First-principles data

With r2SCAN meta-GGA, we obtain for Ga₄Sc₂La in Immm a K0 of 77 GPa.

Calculations on MgTiIn2 in P4/mmm with r2SCAN meta-GGA yield a K0 of 72 GPa.

With r2SCAN meta-GGA, we obtain for CuSrP in P6₃/mmc a K0 of 72 GPa.

Calculations on Ti8C4N3 in C2/m with r2SCAN meta-GGA yield a K0 of 250 GPa.

Calculations on Mn₆CN₂ in P3̄1m with r2SCAN meta-GGA yield a K0 of 93 GPa.

With r2SCAN meta-GGA, we obtain for Cu₂SiS₂Te in Imm2 (fixed Cu₂GeS₂Te cell) a K0 of 63 GPa.

Calculations on B2 CoFe with r2SCAN meta-GGA yield a K0 of 201 GPa. In the lab, CoFe (Pm-3m) shows a bulk modulus of 188 GPa (300 K).

Calculations on Cu₄MgSc₂Y in R3̄m with r2SCAN meta-GGA yield a K0 of 77 GPa.

Calculations on InFeLa₃ in Pm3̄m with PET-OMat-S (machine-learned potential) yield a K0 of 37 GPa.

Calculations on Y₆SiAs₂Te₃ in C2/m with r²SCAN+rVV10 yield a K0 of 73 GPa.

Calculations on BiIn₂NiPd in P3m1 with MACE-MPA-0 (machine-learned potential) yield a K0 of 75 GPa.

With PET-OMAD-S (machine-learned potential), we obtain for InZn₂Y₂ in P4/mbm a K0 of 66 GPa.

Calculations on NaW2SbO8 in P1 with r²SCAN+rVV10 yield a K0 of 46 GPa.

Calculations on SnIn₄CaSe₈ in R3m with r²SCAN+rVV10 yield a K0 of 53 GPa.

With r2SCAN meta-GGA, we obtain for YMgSi3 in Cmcm a K0 of 79 GPa.

With r²SCAN+rVV10, we obtain for MgS in F-43m a K0 of 61 GPa. Experiment gives MgS (Fm-3m) a bulk modulus of 78.9 GPa.

Calculations on Al₃CuY₂ in Cm with DFT (PBEsol) yield a K0 of 83 GPa.

Calculations on hexagonal RhB with r2SCAN meta-GGA yield a K0 of 295 GPa.

Calculations on Pt₃Ca₂Ge₂ in C2/m with r2SCAN meta-GGA yield a K0 of 92 GPa.

With r²SCAN+rVV10, we obtain for Ba₃O₁₄ in C2/m a K0 of 26 GPa.

Calculations on RhVHf₂ in P4/mmm with r2SCAN meta-GGA yield a K0 of 143 GPa.

With r2SCAN meta-GGA, we obtain for Sn₂Ir₂RhMgY₃ in Amm2 a K0 of 112 GPa.

With r2SCAN meta-GGA, we obtain for Pt₃PdHf₂ in P4mm a K0 of 198 GPa.

With r2SCAN meta-GGA, we obtain for La3Ni2Cu9 in Immm a K0 of 92 GPa.

Calculations on Hf₂CsGe₂S₂ in I4/mmm with r²SCAN+rVV10 yield a K0 of 74 GPa.

With SevenNet-0 (machine-learned potential), we obtain for CaGeSeO₆ in P312 a K0 of 109 GPa.

Calculations on TiMoN2 in Amm2 with DFT (PBEsol) yield a K0 of 337 GPa.

With r2SCAN meta-GGA, we obtain for Sr4Ca3Ag2 in C2/m a K0 of 18 GPa.

With PET-OMat-S (machine-learned potential), we obtain for Cr₃Ti₂Zr₂N₇ in R3m a K0 of 223 GPa.

With r2SCAN meta-GGA, we obtain for hexagonal HoO₃H₃ a K0 of 88 GPa.

Calculations on Y5As4Se in Immm with r2SCAN meta-GGA yield a K0 of 82 GPa.

With r²SCAN+rVV10, we obtain for AlCuSr₂ in R3m a K0 of 22 GPa.